amorphous As38Sb23Te39 was studied in r2SCAN+rVV10 (remark: a learned potential made the glass), where its phonon entropy at 300 K equals 5.53 k_B per atom and its ZPVE equals 21.0 meV/atom. the yttrium germanide Y5Ge3 (space group P6_3/mcm) was studied in DFT (r2SCAN), where its phonon entropy at 50 K equals 32.0 J/(mol K), its phonon entropy at 100 K equals 108.8 J/(mol K), its phonon entropy at 200 K equals 224.8 J/(mol K), its phonon entropy at 298 K equals 300.0 J/(mol K), its phonon entropy at 600 K equals 436.8 J/(mol K) and its phonon entropy at 1000 K equals 537.6 J/(mol K). Within DFT (r2SCAN), Ca8In (space group I4/mmm) is found to have an energy above the ground-state hull of 59 meV/atom, a cohesive energy of 2.23 eV atom⁻¹, a DOS(EF) of 0.69 per eV per atom, a γ_band of 14.58 mJ/(mol K²) and a theoretical density of 2.10 g cm⁻³. Zr3NbFe4 (space group P4/mmm) was studied in DFT (r2SCAN), where its energy above the ground-state hull equals 142 meV/atom, its cohesive energy equals 5.28 eV atom⁻¹, its DOS(EF) equals 0.55 per eV per atom, its γ_band equals 10.40 mJ/(mol K²) and its theoretical density equals 7.78 g cm⁻³. The (110) surface plane of lanthanum niobium oxide LaNb2O6 (space group C2/m) (11.0 Å slab) was studied in PBEsol+DMFT, where its Sommerfeld coefficient equals 12.636 mJ/(mol K²). Within PBEsol+DMFT, NbPt4Se10 (space group C2/m) is found to have a Sommerfeld coefficient of 12.71 mJ/(mol K²). Mg6SiO8 (space group Fm-3m) was studied in r2SCAN, harmonic, where its band-edge frequency ratio f_upper/f_lower of the first phononic bandgap calculated with r2SCAN (1 if no gap exists) equals 1, its DFT-r2SCAN zero point energy equals 81.3 meV/atom and its r2SCAN vibrational entropy at 298 K equals 186 J/(mol K). HfZr2Ni3PdAs4 (space group Pm) was studied in DFT (r2SCAN), where its energy above the ground-state hull equals 41 meV/atom, its cohesive energy equals 5.14 eV atom⁻¹, its DOS(EF) equals 0.14 per eV per atom, its γ_band equals 3.5 mJ/(mol K²), its theoretical density equals 8.56 g cm⁻³ and its formation energy per atom including spin-orbit coupling equals -0.841 eV atom⁻¹. the lanthanum indium sulfide La3In5S12 (space group Ia-3d) was studied in r2SCAN+rVV10, where its Cv (T = 50 K) equals 144 J/(mol K), its Cv (T = 100 K) equals 294 J/(mol K), its Cv (T = 200 K) equals 422 J/(mol K), its Cv (T = 298 K) equals 460 J/(mol K), its Cv (T = 600 K) equals 488 J/(mol K) and its Cv (T = 1000 K) equals 496 J/(mol K). the yttrium hafnium zirconium nitride YHf2Zr3N6 (space group C2/m) was studied in DFT (r2SCAN), where its energy above the ground-state hull equals 51 meV/atom, its cohesive energy equals 7.14 eV atom⁻¹, its DOS(EF) equals 0.30 per eV per atom, its γ_band equals 8.4 mJ/(mol K²), its theoretical density equals 9.08 g cm⁻³ and its formation energy per atom including spin-orbit coupling equals -1.918 eV atom⁻¹. the calcium titanium oxide CaTi2O4 (space group Cmcm) (ε_biax = +0.5% in the (001) plane) was studied in PBEsol+DMFT, where its Sommerfeld coefficient equals 10.906 mJ/(mol K²). the calcium tin telluride Ca4SnTe5 (space group I4/mmm) was studied in r2SCAN+rVV10, where its phonon entropy at 50 K equals 67 J/(mol K), its phonon entropy at 100 K equals 178 J/(mol K), its phonon entropy at 200 K equals 329 J/(mol K), its phonon entropy at 298 K equals 424 J/(mol K), its phonon entropy at 600 K equals 596 J/(mol K) and its phonon entropy at 1000 K equals 722 J/(mol K). AuGe (space group Cmmm) was studied in a learned potential, harmonic, on a structure that the potential relaxed and DFT didn't, where its MLIP ratio of the top to the bottom of the first phonon gap (1 if gapless) equals 1, its MLIP zero-point energy E_ZPE equals 26.1 meV/atom and its vibrational entropy at 298 K from a machine-learning potential equals 79.6 J/(mol K). the lutetium molybdenum oxide Lu2MoO6 (space group P2/c) was studied in r2SCAN, quasi-harmonic to first order, at constant pressure, with the electrons' part, if any, where its constant-pressure heat capacity Cp at 300 K computed with the r2SCAN functional equals 173.7 J/(mol K). Within DFT (r2SCAN), HfZrMo4 (space group F-43m) is found to have an energy above the ground-state hull of 1 meV/atom, a cohesive energy of 5.91 eV atom⁻¹, a DOS(EF) of 0.49 per eV per atom, a γ_band of 6.90 mJ/(mol K²), a theoretical density of 9.99 g cm⁻³ and a formation energy per atom including spin-orbit coupling of -0.149 eV atom⁻¹. La2Ni4GaSb3 (space group P-4m2) was studied in DFT (r2SCAN), where its energy above the ground-state hull equals 26 meV/atom, its cohesive energy equals 4.45 eV atom⁻¹, its DOS(EF) equals 0.47 per eV per atom, its γ_band equals 11.1 mJ/(mol K²), its theoretical density equals 8.13 g cm⁻³ and its formation energy per atom including spin-orbit coupling equals -0.751 eV atom⁻¹. the bismuth copper selenide BiCuSe2 (space group Pnma) was studied in r2SCAN+rVV10, where its phonon entropy at 50 K equals 33.6 J/(mol K), its phonon entropy at 100 K equals 76.4 J/(mol K), its phonon entropy at 200 K equals 136.0 J/(mol K), its phonon entropy at 298 K equals 174.0 J/(mol K), its phonon entropy at 600 K equals 242.4 J/(mol K) and its phonon entropy at 1000 K equals 293.2 J/(mol K). Measurements on BiCuSe2 (phase not stated) find a standard entropy of 189.8 J/(mol K) (298 K, EMF). the silver gold bromide Ag2AuBr6 (space group P2_1/c) was studied in r2SCAN+rVV10, where its energy above the ground-state hull equals 24 meV/atom, its cohesive energy equals 2.39 eV atom⁻¹, its DOS(EF) equals 0.31 per eV per atom, its γ_band equals 6.66 mJ/(mol K²), its theoretical density equals 5.89 g cm⁻³ and its formation energy per atom including spin-orbit coupling equals -0.274 eV atom⁻¹. the Ca-Zn-Al compound CaZn3Al4 (space group P4/mmm) was studied in DFT (r2SCAN), where its energy above the ground-state hull equals 20 meV/atom, its cohesive energy equals 2.81 eV atom⁻¹, its DOS(EF) equals 0.27 per eV per atom, its γ_band equals 5.12 mJ/(mol K²) and its theoretical density equals 3.88 g cm⁻³. Within PBEsol+DMFT, the Co-Sn compound CoSn2 (space group I4/mcm) (under uniaxial strain of -1.2% in the [100] direction) is found to have a Sommerfeld coefficient of 4.698 mJ/(mol K²). Within PBEsol+DMFT, Cr2WPt (space group Ama2) is found to have a Sommerfeld coefficient of 21.452 mJ/(mol K²). A sheet of CoPtSe4 (space group P2/m) (2 layers) was studied in PBEsol+DMFT, where its Sommerfeld coefficient equals 9.810 mJ/(mol K²). Within r2SCAN, harmonic, the lithium molybdenum sulfide Li2Mo3S4 (space group P1) is found to have a band-edge frequency ratio f_upper/f_lower of the first phononic bandgap calculated with r2SCAN (1 if no gap exists) of 1.06, a DFT-r2SCAN zero point energy of 49.2 meV/atom and a r2SCAN vibrational entropy at 298 K of 204.3 J/(mol K). Within PBEsol+DMFT, the gadolinium nickel antimonide GdNiSb2 (space group P4/nmm) is found to have a Sommerfeld coefficient of 6.940 mJ/(mol K²). Within DFT (r2SCAN), Cu3Al with 2 of 6 Al atoms replaced by Zn is found to have a volume change vs. the unreacted elements of -3.55 %, a formation enthalpy of -0.159 eV/atom and a ΔE vs. competing phases of -0.0063 eV/atom. alpha-AuTi ([110], [001] shear strain component = +3.38%) was studied in PBEsol+DMFT, where its Sommerfeld coefficient equals 2.978 mJ/(mol K²). the Li-Sr-Ag compound LiSr4Ag3 (space group Pmm2) was studied in DFT (r2SCAN), where its energy above the ground-state hull equals 9 meV/atom, its cohesive energy equals 2.38 eV atom⁻¹, its DOS(EF) equals 0.63 per eV per atom, its γ_band equals 11.84 mJ/(mol K²) and its theoretical density equals 4.30 g cm⁻³. the Y-Ir-Ga compound Y2Ir2Ga3 (space group C2/m) was studied in DFT (r2SCAN), where its energy above the ground-state hull equals 39 meV/atom, its cohesive energy equals 5.29 eV atom⁻¹, its DOS(EF) equals 0.44 per eV per atom, its γ_band equals 7.35 mJ/(mol K²), its theoretical density equals 9.72 g cm⁻³ and its formation energy per atom including spin-orbit coupling equals -0.849 eV atom⁻¹. BaMn2V2O8 (space group I41/acd) was studied in r2SCAN+U, where its phonon entropy at 50 K equals 21 J/(mol K), its phonon entropy at 100 K equals 75 J/(mol K), its phonon entropy at 200 K equals 187 J/(mol K), its phonon entropy at 298 K equals 278 J/(mol K), its phonon entropy at 600 K equals 471 J/(mol K) and its phonon entropy at 1000 K equals 628 J/(mol K). Within first-order quasi-harmonic phonons in HSE06 (with r2SCAN's k-mesh correction), chalcopyrite GaLiTe2 (space group I-42d) is found to have a mean linear thermal expansivity αV/3 at 300 K from HSE06 of 12.2 10⁻⁶/K, an average Grüneisen parameter at 300 K (HSE06) of 0.82, an isochoric temperature derivative of pressure at 300 K from the HSE06 hybrid functional of 1.05 MPa/K, a HSE06-calculated bulk modulus in the Reuss approximation at T = 300 K of 28.1 GPa, a constant-pressure heat capacity Cp at 300 K (HSE06) of 94.0 J/(mol K) and a HSE06 volume at 300 K including vibrational effects of 30.47 Å^3/atom. In experiments on GaLiTe2 (I-42d), the linear thermal expansion coefficient is 9.8 10⁻⁶/K (chalcopyrite, 303 to 563 K, variable-temperature powder XRD). Within r2SCAN+rVV10, the magnesium mercury zinc selenide Mg2HgZn2Se5 (space group I-4m2) is found to have a Cv (T = 50 K) of 88 J/(mol K), a Cv (T = 100 K) of 162 J/(mol K), a Cv (T = 200 K) of 219 J/(mol K), a Cv (T = 298 K) of 234 J/(mol K), a Cv (T = 600 K) of 246 J/(mol K) and a Cv (T = 1000 K) of 248 J/(mol K). amorphous Si53Al47 oxide was studied in r2SCAN+rVV10 (remark: a learned potential made the glass), where its phonon entropy at 300 K equals 1.67 k_B per atom and its ZPVE equals 98.5 meV/atom.